Calculated properties

Ga₂Al₅P₇ (#160), uniaxially strained by +1% along [112̄0]
functional: GGA-PBEsol
atomic volume: 20.5 Å³/atom

rocksalt KBr (#225), uniaxially strained by +1.5% along [111]
functional: GGA-PBEsol
atomic volume: 35.4 Å³/atom
measured: unstrained KBr (Fm-3m): volume 35.94 Å³/atom (diffraction)

RaBiPtO₆ (#149)
functional: r2SCAN meta-GGA
atomic volume: 17.1 Å³/atom

W₀.₅Mo₀.₅B (#63), substitutionally disordered alloy
functional: r2SCAN meta-GGA
atomic volume: 10.3 Å³/atom

Ca₂ScHfO₆ (#14)
functional: r2SCAN meta-GGA
atomic volume: 12.7 Å³/atom

K₃Tl₂AgCl₆ (#12)
functional: r²SCAN+rVV10
atomic volume: 29.1 Å³/atom

GeSiAs (R-3m)
functional: r²SCAN+D4
atomic volume: 22.7 Å³/atom

Ru₂RhAl₃ (#65)
functional: r2SCAN meta-GGA
atomic volume: 13.2 Å³/atom

FePd₂Pt₈ (#12)
functional: r2SCAN meta-GGA
atomic volume: 15.0 Å³/atom

NiCu₆ (#69)
functional: r2SCAN meta-GGA
atomic volume: 11.3 Å³/atom

Ti₄N₂AsSb (#187)
functional: r2SCAN meta-GGA
atomic volume: 13.7 Å³/atom

PtS (#131)
functional: BLYP
atomic volume: 20.2 Å³/atom
measured: volume 18.36 Å³/atom (diffraction)